Calculated properties

| Compound | Space group | System | Method | Volume [Å³/atom] | observed |
|---|---|---|---|---|---|
| TcOCl₂ | No. 71 | - | r2SCAN+rVV10 | 18.6 | - |
| cubic perovskite thallium manganese chloride | - | - | SCAN | 24.7 | - |
| WV₃S₈ | No. 187 | - | HSE06+D3(BJ) | 16.4 | - |
| CaBi₂O₃(TeO₃) | No. 146 | - | r2SCAN | 15.8 | - |
| pseudobrookite-type trititanium pentoxide | - | - | r2SCAN+U | 11.7 | volume = 10.77 Å³/atom (diffraction) |
| barium monoaluminate | No. 40 | - | MACE-MPA-0 (machine-learned potential) | 15.5 | BaAl2O4 (P6322): volume = 14.88 Å³/atom (diffraction) |
| Na₂In(CO₃)(PO₄) | No. 11 | - | r2SCAN | 13.3 | - |
| ordered W₀.₅Mo₀.₅S₂ | No. 8 | - | PET-OMat-S+D3(BJ) (machine-learned potential) | 17.6 | - |
| Co₆ZnGe | No. 123 | ferromagnetic | r2SCAN | 11.4 | - |
| alpha-hafnium oxide phosphate | - | - | r2SCAN | 13.1 | - |
| MgHf₂In | No. 12 | - | PBEsol | 20.7 | - |
| half-Heusler HfPdSn | No. 216 | - | PET-MAD-S 1.6 (machine-learned potential) | 21.0 | volume = 20.83 Å³/atom (diffraction) |
| Y₂CoAl₄Ge₂ | No. 139 | - | r2SCAN | 18.3 | - |
| Cs3Ho2YS6 | C2/m | - | r2SCAN+rVV10 | 28.4 | - |
| Ca₂In | No. 189 | - | HSE12 | 33.5 | Ca2In (Pnma): volume = 32.53 Å³/atom (diffraction) |
| Tb₂Mg₃Ni₂ | No. 65 | - | r2SCAN | 21.4 | volume = 22.04 Å³/atom (295 K, diffraction) |